First-principles data

L12 TiPd3, (111) biaxial strain, ε∥ = +2.4%, ε⊥ = 0 by DFT-LDA (remark: without LO-TO splitting) -> highest optical phonon frequency at Γ 209 cm⁻¹
yttrium tetraboride (space group P4/mbm) by DFT (r2SCAN) (remark: without LO-TO splitting) -> highest optical phonon frequency at Γ 1235 cm⁻¹
LaSbS3 (space group P21/m) by r2SCANh (remark: without LO-TO splitting) -> highest optical phonon frequency at Γ 378 cm⁻¹
zinc oxysulfate (space group P21/m) by DFT (r2SCAN) (remark: has imaginary modes; without LO-TO splitting) -> highest optical phonon frequency at Γ 1224 cm⁻¹
Sr2ZnBiSb (space group Cmc21) by r2SCAN+rVV10 (remark: without LO-TO splitting) -> highest optical phonon frequency at Γ 166 cm⁻¹
orthorhombic perovskite terbium orthoferrite by r2SCAN+U (remark: without LO-TO splitting) -> highest optical phonon frequency at Γ 653 cm⁻¹
CdHg2Zn2Se5 (space group R3m) by Stillinger-Weber (force field) (remark: without LO-TO splitting) -> highest optical phonon frequency at Γ 315 cm⁻¹
YScIn2N4 (space group P4mm), +2% equibiaxial strain in (001) by DFT (r2SCAN) (remark: without LO-TO splitting) -> highest optical phonon frequency at Γ 645 cm⁻¹
spinel MgV2O4 (space group Fd-3m), +1% biaxial strain in the (001) plane by DFT (r2SCAN) (remark: not the ground state; doubtful: the result may have an error that comes from the set-up or the analysis; without LO-TO splitting) -> highest optical phonon frequency at Γ 702 cm⁻¹
AlB2PAs2 (space group Imm2), at 15 GPa by DFT (PBEsol) (remark: without LO-TO splitting) -> highest optical phonon frequency at Γ 810 cm⁻¹
Li3YP2 (space group P-3m1) by PET-OMAD-S (machine-learned potential) (remark: without LO-TO splitting) -> highest optical phonon frequency at Γ 478 cm⁻¹
Cd3Zn3S2Te4 (space group P3m1), applied [1-100]–[0001] shear of +3.38% by Stillinger-Weber (force field) (remark: without LO-TO splitting) -> highest optical phonon frequency at Γ 390 cm⁻¹
platinum disulfide (space group Pbca) by r2SCAN+rVV10 (remark: has imaginary modes; without LO-TO splitting) -> highest optical phonon frequency at Γ 459 cm⁻¹ [observed: PtS2 (P-3m1): highest zone-centre phonon = 343 cm⁻¹ (film, Raman)]
HgZn2S2Te (space group P3m1) by DFT (PBEsol) (remark: without LO-TO splitting) -> highest optical phonon frequency at Γ 317 cm⁻¹
SrRhSbO6 (space group P312) by DFT (r2SCAN) (remark: has imaginary modes; without LO-TO splitting) -> highest optical phonon frequency at Γ 654 cm⁻¹
HfNiAg (space group I4mm) by DFT (PBEsol) (remark: without LO-TO splitting) -> highest optical phonon frequency at Γ 192 cm⁻¹
LiCuGa2Se2S2 (space group C2), +1.2% equibiaxial strain in (010) by DFT (PBEsol) (remark: without LO-TO splitting) -> highest optical phonon frequency at Γ 397 cm⁻¹
cadmium hexacyanoosmate(II) (space group P-31m) by DFT (r2SCAN) (remark: without LO-TO splitting) -> highest optical phonon frequency at Γ 2169 cm⁻¹
berndtite (tin disulfide) (space group P-3m1), applied [0001]–[11-20] shear of +0.75% by rVV10 (remark: without LO-TO splitting) -> highest optical phonon frequency at Γ 313 cm⁻¹ [observed: unstrained SnS2 (P-3m1): highest zone-centre phonon = 339 cm⁻¹ (single crystal, room-temperature far-infrared reflectivity)]
HfH2Te (space group R3m) by DFT (r2SCAN) (remark: without LO-TO splitting) -> highest optical phonon frequency at Γ 1270 cm⁻¹
AgCu2Sn2 (space group P-6m2) by hybrid DFT (HSE06) (remark: without LO-TO splitting) -> highest optical phonon frequency at Γ 195 cm⁻¹
rock salt cesium chloride by r2SCAN+rVV10 (remark: without LO-TO splitting) -> highest optical phonon frequency at Γ 110 cm⁻¹ [observed: CsCl (Pm-3m): highest zone-centre phonon = 101 cm⁻¹ (film, far-infrared transmission)]
CaRhF6 (space group R-3) by DFT (r2SCAN) (remark: without LO-TO splitting) -> highest optical phonon frequency at Γ 612 cm⁻¹
Ti5W (space group P-1) by SevenNet-l3i5 (machine-learned potential) (remark: without LO-TO splitting) -> highest optical phonon frequency at Γ 191 cm⁻¹
TiV2O7 (space group Pa-3) by DFT (r2SCAN) (remark: without LO-TO splitting) -> highest optical phonon frequency at Γ 1049 cm⁻¹
LiAuH2 (space group R-3m), [11-20] axis strained uniaxially by -2% by DFT (r2SCAN) (remark: without LO-TO splitting) -> highest optical phonon frequency at Γ 2051 cm⁻¹
Na2HPO3·5H2O (space group Pmn21) by r2SCAN+rVV10 (remark: without LO-TO splitting) -> highest optical phonon frequency at Γ 3581 cm⁻¹
HgBeTe2 (space group P-4m2) by r2SCAN+rVV10 (remark: without LO-TO splitting) -> highest optical phonon frequency at Γ 441 cm⁻¹
Hf2CoN (space group Cmcm), [010] axis strained uniaxially by -2.4% by DFT (r2SCAN) (remark: without LO-TO splitting) -> highest optical phonon frequency at Γ 501 cm⁻¹
bismuth oxytelluride (space group I4/mmm), +1.6% equibiaxial strain in (001) by DFT (r2SCAN) (remark: without LO-TO splitting) -> highest optical phonon frequency at Γ 371 cm⁻¹
MgGaP (space group P4/nmm) by SevenNet-l3i5 (machine-learned potential) (remark: without LO-TO splitting) -> highest optical phonon frequency at Γ 302 cm⁻¹
CaRuO4 (space group I41/a), -0.5% equibiaxial strain in (001) by DFT (r2SCAN) (remark: without LO-TO splitting) -> highest optical phonon frequency at Γ 837 cm⁻¹